| Formula | Space group | Case | Method | Calculated VBM–CBM gap [eV] | experimental value |
|---|---|---|---|---|---|
| KBaFe2Br8 | P1 | - | HSE06 hybrid DFT | 1.7 | - |
| Zn2SiO4 | I-42m | - | HSE06 hybrid DFT | 4.6 | Zn2SiO4 (willemite, R-3): band gap = 5.4 eV |
| C14H15O22S4Sc3 | P-1 | - | HSE06 hybrid DFT | 4.6 | - |
| Li2MnO2F | P-1 | - | HSE06 hybrid DFT | 3.5 | - |
| AlTaO4 | C2/m | - | DD-PBE0 | 6.7 | - |
| TlGaF4 | C2/c | - | HSE06 hybrid DFT | 5.3 | - |
| orthorhombic Cu2GeSe3 | Imm2 | (010) facet, 11.7 Å film | r2SCAN meta-GGA | 0.0 | bulk Cu2GeSe3 (Imm2): band gap = 0.78 eV (direct) |
| Na5TaS4Br2 | Amm2 | - | r²SCAN+rVV10 | 3.0 | - |
| V3InO6 | R3 | - | DFT (PBEsol) | 0.0 | - |
| Cd4SiGeO8 | F-43m | - | DD-r²SCANH | 3.6 | - |
| Ag2InGaSe4 | I-4 | - | r2SCAN meta-GGA | 0.6 | AgGa0.5In0.5Se2 (alloy, I-42d): band gap = 1.4 eV (optical transmission edge) |
| Sn2GeSi | Pmm2 | - | HSE06 hybrid DFT | 0.0 | - |
| PbNiF6 | R-3 | - | r²SCAN+U | 2.3 | - |
| Zr2FeIr | P4/mmm | - | r2SCAN meta-GGA | 0.0 | - |
| LiCu3TiS4 | P-43m | - | HISS | 3.0 | band gap = 2.23 eV (powder, diffuse reflectance) |
| KGaSiSeS3 | P1 | - | HSEsol | 4.2 | - |
| MnFeIrSi | F-43m | - | r2SCAN meta-GGA | 0.0 | - |
| BiSb3S6 | P21/m | - | HSE06 hybrid DFT | 1.4 | - |
| Ag2BeSiTe4 | I-42m | - | HSE06 hybrid DFT | 0.9 | - |
| CaBeSi | P4/nmm | - | HSE06 hybrid DFT | 0.0 | - |
| C28H12F4I2N2 | P-1 | - | HSE06 hybrid DFT | 2.5 | - |
| CuAuSe | Pnma | - | r2SCAN meta-GGA | 0.2 | - |
| rhombohedral LaOF | R-3m | - | r2SCAN meta-GGA | 4.7 | - |
| PbCd2SeTe2 | P3m1 | - | PBE0 | 2.0 | - |